How well do first-principles methods describe YAlO3 (Pnma)?

### Electronic dielectric constant
| source | value | notes |
|---|---|---|
| revPBE | 4.11 | calculated |
| DFT-PBEsol | 4.157 | calculated |
| r2SCAN0 | 3.56 | calculated |
| r2SCAN+D3 | 3.85 | calculated |
| DFT-HSE06 | 3.7 | calculated |
| PBE+D3 | 4.12 | calculated |
| r2SCAN, on the r2SCAN+rVV10 structure | 3.85 | calculated |
| RPBE | 4.11 | calculated |
| HSEsol | 3.73 | calculated |
| DFT-r2SCAN | 3.84 | calculated |
| DFT (LDA) | 4.13 | calculated |
| PBE0 | 3.69 | calculated |
| r2SCAN, on the r2SCAN+D4 structure | 3.84 | calculated |
| DFT-PBE | 4.113 | calculated |
| lab | 3.677 | orthorhombic distorted perovskite (Pbnm), single crystal, along a, 300 K, spectroscopic ellipsometry |
| lab | 3.625 | orthorhombic distorted perovskite (Pbnm), single crystal, along b, 300 K, spectroscopic ellipsometry |
| lab | 3.7 | orthorhombic distorted perovskite (Pbnm), single crystal, along c, 300 K, spectroscopic ellipsometry |

### Heat capacity at 300 K
| source | value | notes |
|---|---|---|
| a learned potential, quasi-harmonic to first order, at constant pressure, without any electrons' part, on a structure that the potential relaxed and DFT didn't | 90.5 J/(K mol YAlO3) | calculated |
| DFT-r2SCAN | 91.5 J/(K mol YAlO3) | calculated |
| r2SCAN, quasi-harmonic to first order, at constant pressure, with the electrons' part, if any | 91.5 J/(K mol YAlO3) | calculated |
| a learned potential, quasi-harmonic to first order, at constant pressure, on a structure that the potential relaxed and DFT didn't | 90.5 J/(K mol YAlO3) | calculated |
| lab | 91.3 J/(mol K) | heat capacity, 298 K, quoted from Aggarwal et al. |

### Formation energy
| source | value | notes |
|---|---|---|
| r2SCAN+D3(BJ)-ATM | -3.696 eV/atom | calculated |
| r2SCAN+D3 | -3.696 eV/atom | calculated |
| BLYP | -3.456 eV/atom | calculated |
| vdW-DF3-opt2 | -3.591 eV/atom | calculated |
| PBE0 | -3.49 eV/atom | calculated |
| RPBE | -3.095 eV/atom | calculated |
| DFT-r2SCAN | -3.638 eV/atom | calculated |
| the RPA on formation and cohesion (on PBEsol's orbitals) | -3.65 eV/atom | calculated |
| rev-vdW-DF2 | -3.551 eV/atom | calculated |
| DFT-PBEsol | -3.428 eV/atom | calculated |
| HSEsol | -3.594 eV/atom | calculated |
| SCAN | -3.684 eV/atom | calculated |
| DFT-PBE | -3.304 eV/atom | calculated |
| DFT (LDA) | -3.744 eV/atom | calculated |
| lab | -1813.4 kJ/mol, or -3.7589 eV/atom | formation enthalpy, perovskite, 298 K |

### Bulk modulus
| source | value | notes |
|---|---|---|
| rVV10 | 190 GPa | calculated |
| DFT-PBEsol | 203 GPa | calculated |
| rev-vdW-DF2 | 198 GPa | calculated |
| vdW-DF3-opt2 | 201 GPa | calculated |
| r2SCAN+U | 210 GPa | calculated |
| PBE0 | 210 GPa | calculated |
| DFT-PBE | 190 GPa | calculated |
| DFT-HSE06 | 210 GPa | calculated |
| r2SCANh | 215 GPa | calculated |
| optB86b-vdW | 198 GPa | calculated |
| DFT (LDA) | 217 GPa | calculated |
| DFT-r2SCAN | 210 GPa | calculated |
| SevenNet-0 (machine-learned potential) | 186 GPa | calculated |
| AFQMC on the volume (with the RPA's size correction and r2SCAN's curve) | 208 GPa | calculated |
| lab | 204 GPa | room-temperature measured value quoted from Poirier |
| lab | 192 GPa | - |

### Thermal expansion at 300 K
| source | value | notes |
|---|---|---|
| a learned potential, quasi-harmonic to first order, on a structure that the potential relaxed and DFT didn't | 6.5 10⁻⁶/K | calculated |
| r2SCAN, quasi-harmonic to first order | 6.9 10⁻⁶/K | calculated |
| DFT-r2SCAN | 7.1 10⁻⁶/K | calculated |
| lab | 9 10⁻⁶/K | perovskite, single crystal |
| lab | 8.2 10⁻⁶/K | - |

### Static dielectric constant
| source | value | notes |
|---|---|---|
| DFT-PBEsol | 17.09 | calculated |
| DFT-r2SCAN | 16.75 | calculated |
| RPBE | 19.6 | calculated |
| r2SCAN+rVV10 | 16.4 | calculated |
| r2SCAN+D3 | 16.4 | calculated |
| PBE0 | 16.6 | calculated |
| DFT (LDA) | 16.2 | calculated |
| PBE+D3 | 17.3 | calculated |
| r2SCAN+D3(BJ) | 16.34 | calculated |
| HSE06+D3 | 15.5 | calculated |
| DFT-PBE | 18.17 | calculated |
| DFT-HSE06 | 16.6 | calculated |
| revPBE+D3 | 17.1 | calculated |
| B3LYP | 17.6 | calculated |
| lab | 16 | 300 K, at 10 GHz |
| lab | 15.7 | at microwave frequency |

### Density
| source | value | notes |
|---|---|---|
| DFT-PBEsol | 5.37 g/cm³ | calculated |
| r2SCANh | 5.38 g/cm³ | calculated |
| DFT-PBE | 5.21 g/cm³ | calculated |
| DFT-r2SCAN | 5.35 g/cm³ | calculated |
| r2SCAN+U | 5.35 g/cm³ | calculated |
| PBE0 | 5.37 g/cm³ | calculated |
| r2SCAN+rVV10 | 5.39 g/cm³ | calculated |
| DFT (LDA) | 5.53 g/cm³ | calculated |
| SCAN | 5.37 g/cm³ | calculated |
| r2SCAN0 | 5.44 g/cm³ | calculated |
| DFT-HSE06 | 5.37 g/cm³ | calculated |
| lab | 5.37 g/cm³ | perovskite, single crystal |
| lab | 5.35 g/cm³ | orthorhombic perovskite |

### Longitudinal speed of sound
| source | value | notes |
|---|---|---|
| DFT-HSE06 | 8.376 km/s | calculated |
| DFT-PBEsol | 8.195 km/s | calculated |
| DFT-r2SCAN | 8.39 km/s | calculated |
| SevenNet-0 (machine-learned potential) | 7.82 km/s | calculated |
| lab | 8.13 km/s | at room temperature, from the elastic moduli and density |
| lab | 8.12 km/s | perovskite structure, polycrystal |

### Transverse speed of sound
| source | value | notes |
|---|---|---|
| DFT-PBEsol | 4.692 km/s | calculated |
| DFT-r2SCAN | 4.84 km/s | calculated |
| SevenNet-0 (machine-learned potential) | 4.359 km/s | calculated |
| DFT-HSE06 | 4.83 km/s | calculated |
| lab | 4.57 km/s | perovskite structure, polycrystal |

### Lattice thermal conductivity at 300 K
| source | value | notes |
|---|---|---|
| Boltzmann equation in the hybrid HSE06, by the Boltzmann equation in HSE06 | 10.95 W/(m K) | calculated |
| DFT-r2SCAN | 11 W/(m K) | calculated |
| Boltzmann equation in the hybrid HSE06 | 10.9 W/(m K) | calculated |
| Boltzmann equation in r2SCAN | 11.3 W/(m K) | calculated |
| Boltzmann equation in PET-MAD, on a structure that the potential relaxed and DFT didn't, by the Boltzmann equation in a learned potential | 10.01 W/(m K) | calculated |
| Boltzmann equation in r2SCAN+rVV10 | 12 W/(m K) | calculated |
| lab | 11 W/(m K) | thermal conductivity, orthorhombic |